Simulation summary

| crystal | symmetry | system | measured | theory | result |
|---|---|---|---|---|---|
| Li3NaSiO4 | I41/a | - | volume = 10.20 Å³/atom (293 K, diffraction) | DFT-r2SCAN | volume per atom 10.1 Å3/atom |
| ordered Na2AgP0.5Sb0.5 | Amm2 | - | - | DFT-HSE06 | calculated width of the largest electronic gap close to EF 1.146 eV; calculated energy separation between the highest filled and lowest empty states 1.146 eV |
| KP4N7 | Pnma | - | - | DFT-r2SCAN | VB1–VB2 splitting 0.00 eV |
| Sc4Ba3O9 | R-3 | +4.5% biaxial strain in the (11-20) plane, other dimensions held | - | DFT-PBEsol | lowest optical-branch frequency at the BZ center (negative for an imaginary mode) -31.24 cm⁻¹; mean high-frequency relative permittivity 4.688; directionally averaged long-wavelength refractive index 2.165 |